Simulation summary

## Mn2PdO6 (space group C2/m)
r2SCAN+U+rVV10 results
isochoric heat capacity (50 K): 13.5 J/(mol K)
isochoric heat capacity (100 K): 40.5 J/(mol K)
isochoric heat capacity (200 K): 108.0 J/(mol K)
isochoric heat capacity (298 K): 154.8 J/(mol K)
isochoric heat capacity (600 K): 202.5 J/(mol K)
isochoric heat capacity (1000 K): 216.0 J/(mol K)

## Pt3In7(s)
r²SCAN results
volume change on forming from the elements: -6.64 %
heat of formation: -518 kJ/mol
energy above competing phases: 10 kJ/mol
Young's modulus: 134 GPa
bulk modulus: 104 GPa
shear modulus: 52 GPa

## fresnoite (Ba2TiSi2O8), temperature: 300
PET-OMAD, anharmonic (SCPH), at 300 K, on a structure that the potential relaxed and DFT didn't results
volume at 300 K by SCPH in a learned potential: 14.74 Å³ per atom
vibrational entropy at 300 K by SCPH in a learned potential: 276 J/(mol K)
experiment: volume = 14.55 Å³/atom (diffraction)

## SeO2 (selenium dioxide) (space group P212121)
r2SCAN+rVV10 results
vibrational entropy (50 K): 7.8 J/(mol K)
vibrational entropy (100 K): 21.9 J/(mol K)
vibrational entropy (200 K): 48.0 J/(mol K)
vibrational entropy (298 K): 68.7 J/(mol K)
vibrational entropy (600 K): 113.1 J/(mol K)
vibrational entropy (1000 K): 149.1 J/(mol K)
experiment: SeO2 (P42/mbc): standard entropy = 66.72 J/(mol K) (298 K)

## Fe3TiSi2 (space group P-3m1)
PET-OMAD-S (machine-learned potential) results
mean linear thermal expansion coefficient at 300 K: 8.194 10⁻⁶/K
mean Grüneisen parameter at 300 K: 1.751
heat capacity at constant pressure at 300 K: 128.88 J/(mol K)

## La2InGa2 (space group C2/m)
r²SCAN results
energy above hull: 61 meV/atom
cohesive energy: 3.88 eV/atom
states at Fermi level: 0.37 per eV per atom
unenhanced Sommerfeld coefficient: 4.35 mJ/(mol K²)
density: 6.66 g/cm³

## FeCo10Ni (space group Pmm2)
PBEsol+DMFT results
electronic heat capacity coefficient γ: 163.6 mJ/(mol K²)

## Ba2Pd2Ga (space group R-3m)
r2SCAN+rVV10 results
energy above hull: 58 meV/atom
cohesive energy: 3.86 eV/atom
states at Fermi level: 0.57 per eV per atom
unenhanced Sommerfeld coefficient: 6.75 mJ/(mol K²)
density: 5.81 g/cm³

## ordered Ba0.5Sr1.5Pt (space group C2/m)
r2SCAN+rVV10 results
energy above hull: 44 meV/atom
cohesive energy: 4.01 eV/atom
states at Fermi level: 0.40 per eV per atom
unenhanced Sommerfeld coefficient: 2.85 mJ/(mol K²)
density: 5.55 g/cm³
formation energy with spin-orbit coupling: -0.576 eV/atom

## TaTiN2 (space group Pmn21)
PBEsol+DMFT results
electronic heat capacity coefficient γ: 5.436 mJ/(mol K²)

## 1T-nickel ditelluride (NiTe2)
PBEsol+DMFT results
electronic heat capacity coefficient γ: 4.089 mJ/(mol K²)
experiment: Sommerfeld coefficient = 4.59 mJ/(mol K²) (from the low-temperature heat capacity, on a single crystal)

## NiSeS (space group P213), (001) surface, 5.7 Å film
PBEsol+DMFT results
electronic heat capacity coefficient γ: 33.66 mJ/(mol K²)

## Sr3MnAs3 (space group Pnma)
r2SCAN+rVV10 results
isochoric heat capacity (50 K): 71.4 J/(mol K)
isochoric heat capacity (100 K): 131.6 J/(mol K)
isochoric heat capacity (200 K): 161.7 J/(mol K)
isochoric heat capacity (298 K): 168.7 J/(mol K)
isochoric heat capacity (600 K): 172.9 J/(mol K)
isochoric heat capacity (1000 K): 174.3 J/(mol K)

## CsCl-type CaTl (space group Pm-3m)
r²SCAN results
energy above hull: 0.0 meV/atom
cohesive energy: 2.61 eV/atom
states at Fermi level: 0.45 per eV per atom
unenhanced Sommerfeld coefficient: 2.10 mJ/(mol K²)
density: 7.08 g/cm³
formation energy with spin-orbit coupling: -0.580 eV/atom
experiment: formation enthalpy = -163.2 kJ/mol

## Mn3Pd5Sn2 (space group R-3m)
r²SCAN results
energy above hull: 17 meV/atom
cohesive energy: 4.19 eV/atom
states at Fermi level: 0.41 per eV per atom
unenhanced Sommerfeld coefficient: 9.6 mJ/(mol K²)
density: 9.66 g/cm³
formation energy with spin-orbit coupling: -0.510 eV/atom

## Ca2Ir2In3 (space group C2/m)
r²SCAN results
energy above hull: 36 meV/atom
cohesive energy: 4.19 eV/atom
states at Fermi level: 0.44 per eV per atom
unenhanced Sommerfeld coefficient: 7.28 mJ/(mol K²)
density: 8.62 g/cm³
formation energy with spin-orbit coupling: -0.516 eV/atom

## amorphous Al75Te25 oxide
r2SCAN+rVV10 results
remark: a learned potential made the glass
vibrational entropy at 300 K: 1.92 k_B per atom
zero-point energy: 82.8 meV/atom

## ScAsO4 (scandium arsenate) (space group P21/c)
r²SCAN results
lowest optical phonon at the zone centre (negative if imaginary): 117.2 cm⁻¹
mean linear thermal expansion coefficient at 300 K: 3.985 10⁻⁶/K
mean Grüneisen parameter at 300 K: 0.857
heat capacity at constant pressure at 300 K: 106.20 J/(mol K)
entropy at 298.15 K: 90.96 J/(mol K)

## Ru3Co (space group P63/mmc)
PBEsol+DMFT results
electronic heat capacity coefficient γ: 11.776 mJ/(mol K²)

## RbVSe2 (space group Fddd)
r2SCAN+rVV10 results
vibrational entropy (50 K): 34.4 J/(mol K)
vibrational entropy (100 K): 75.6 J/(mol K)
vibrational entropy (200 K): 131.6 J/(mol K)
vibrational entropy (298 K): 168.0 J/(mol K)
vibrational entropy (600 K): 235.6 J/(mol K)
vibrational entropy (1000 K): 286.4 J/(mol K)

## Cu3Mg2SbO6 (space group R-3c)
r2SCAN, quasi-harmonic to first order, at constant pressure, with the electrons' part, if any results
heat capacity at constant pressure at 300 K by r2SCAN: 230 J/(mol K)

## TiHfZr7 (space group P-6m2)
PBEsol+DMFT results
electronic heat capacity coefficient γ: 18.873 mJ/(mol K²)

## Pd7Cu3 (space group C2/m)
r²SCAN results
energy above hull: 9 meV/atom
cohesive energy: 4.10 eV/atom
states at Fermi level: 0.99 per eV per atom
unenhanced Sommerfeld coefficient: 23.3 mJ/(mol K²)
density: 11.12 g/cm³

## ScIrTe (space group F-43m)
r²SCAN results
energy above hull: 76 meV/atom
cohesive energy: 5.49 eV/atom
states at Fermi level: 0.004 per eV per atom
unenhanced Sommerfeld coefficient: 0.03 mJ/(mol K²)
density: 9.68 g/cm³
formation energy with spin-orbit coupling: -0.993 eV/atom

## anatase (titanium dioxide) (TiO2)
PET-OMAD-S (machine-learned potential) results
mean linear thermal expansion coefficient at 300 K: 6.004 10⁻⁶/K
mean Grüneisen parameter at 300 K: 1.183
heat capacity at constant pressure at 300 K: 56.58 J/(mol K)
entropy at 298.15 K: 52.32 J/(mol K)
experiment: linear thermal expansion coefficient = 10.2 10⁻⁶/K (anatase, polycrystal), heat capacity = 56.7 J/(mol K) (anatase, 298 K), standard entropy = 49.92 J/(mol K) (anatase, 298 K); TiO2 (rutile, P42/mnm): Grüneisen parameter = 1.721 (298 K, thermal, from Hill average bulk modulus, ultrasonic pulse)

## Cs3AuSi4 (space group Pmmn)
r²SCAN results
vibrational entropy (50 K): 83.2 J/(mol K)
vibrational entropy (100 K): 164.8 J/(mol K)
vibrational entropy (200 K): 272.8 J/(mol K)
vibrational entropy (298 K): 344.8 J/(mol K)
vibrational entropy (600 K): 478.4 J/(mol K)
vibrational entropy (1000 K): 579.2 J/(mol K)

## a-FeCoTa (atomic ratio Fe:Co:Ta = 73:15:12)
r²SCAN results
remark: a learned potential made the glass; some cells are partly ordered
vibrational entropy at 300 K: 3.69 k_B per atom
zero-point energy: 35.2 meV/atom

## ZrAgSn (space group P63mc)
r²SCAN results
energy above hull: 96 meV/atom
cohesive energy: 4.24 eV/atom
states at Fermi level: 0.34 per eV per atom
unenhanced Sommerfeld coefficient: 2.40 mJ/(mol K²)
density: 8.49 g/cm³
formation energy with spin-orbit coupling: -0.302 eV/atom

## ZnGa11 (space group P6/mmm)
r²SCAN results
energy above hull: 162 meV/atom
cohesive energy: 2.56 eV/atom
states at Fermi level: 0.36 per eV per atom
unenhanced Sommerfeld coefficient: 10.2 mJ/(mol K²)
density: 6.45 g/cm³

## Ag6Te2Se (space group C2/m)
r²SCAN results
energy above hull: 32 meV/atom
cohesive energy: 2.78 eV/atom
states at Fermi level: 0.008 per eV per atom
unenhanced Sommerfeld coefficient: 0.171 mJ/(mol K²)
density: 7.68 g/cm³
formation energy with spin-orbit coupling: -0.075 eV/atom

## V3AuN (space group Imma)
r²SCAN results
energy above hull: 34 meV/atom
cohesive energy: 5.14 eV/atom
states at Fermi level: 0.54 per eV per atom
unenhanced Sommerfeld coefficient: 6.35 mJ/(mol K²)
density: 9.58 g/cm³
formation energy with spin-orbit coupling: -0.714 eV/atom

## CaRhGeSi2 (space group I4mm)
PBEsol+DMFT results
electronic heat capacity coefficient γ: 4.570 mJ/(mol K²)